Task: estimate the HISS result for spinel HgCr2S4 (single point on the r2SCAN geometry).
Answer: computed energy gap 1.47 eV
Measurements on HgCr2S4 (Fd-3m) find an optical gap of 1.4 eV (spinel, 298 K).

Q: What does GGA-PBEsol give for the (11-20) surface of MgZnS2 (P3m1) (5.8 Å film)?
A: The computed energy gap is 3.00 eV.

Q: What does HSE give for the thallium copper selenide TlCuSe (P6_3/mmc)?
A: The computed energy gap is 0.57 eV.
Experimentally, TlCuSe (P4/nmm) has a band gap of 0.56 eV (polycrystal, doped, Arrhenius fit of Hall carrier density).

Q: What does HSE give for the calcium actinium protactinium phosphide Ca2AcPaP4 (P2/m)?
A: The computed energy gap is 0.73 eV.

Q: What does HSE give for the barium scandium fluoride BaScF5 (C2/c)?
A: The computed energy gap is 8.39 eV.

Task: estimate the DFT-LDA result for Ta7Ni intermetallic (Im-3m) (+2.25% equibiaxial strain in (110)).
Answer: computed energy gap 0.00 eV

Q: What does HSE give for In2MoO5 (C2/c)?
A: The computed energy gap is 1.75 eV.

Q: What does HSE give for CaFeSi2O6 (C2/c) (spins ferromagnetic)?
A: The computed energy gap is 3.59 eV.

Task: estimate the HSE result for TaO2(OH) (P1).
Answer: computed energy gap 4.30 eV
Experiment gives TaO2(OH) (phase not stated) an optical gap of 4.7 eV (powder, described as N-doped, UV-vis diffuse reflectance).

Task: estimate the HSE result for F5 H1 Pb1 (C2/c).
Answer: computed energy gap 4.33 eV

Task: estimate the HSE result for the calcium aluminum fluoride Ca3Al2F12 (Ia-3d).
Answer: computed energy gap 10.00 eV

Task: estimate the HSE result for the potassium gold telluride KAuTe2 (P4/mbm).
Answer: computed energy gap 1.21 eV

Q: What does HSE give for AgGaI2Br2 (P1)?
A: The computed energy gap is 3.59 eV.

Q: What does HSEsol give for I1 In1 Se1 (P3m1) (using the InSeBr cell parameters)?
A: The computed energy gap is 1.96 eV.

Q: What does AM05 give for Sb1 Sc2 Te1 (R-3m) (using the Sc2SbSe cell parameters)?
A: The computed energy gap is 0.00 eV.

Task: estimate the r²SCAN result for Sc4Rh2PdAu intermetallic (R-3m).
Answer: computed energy gap 0.00 eV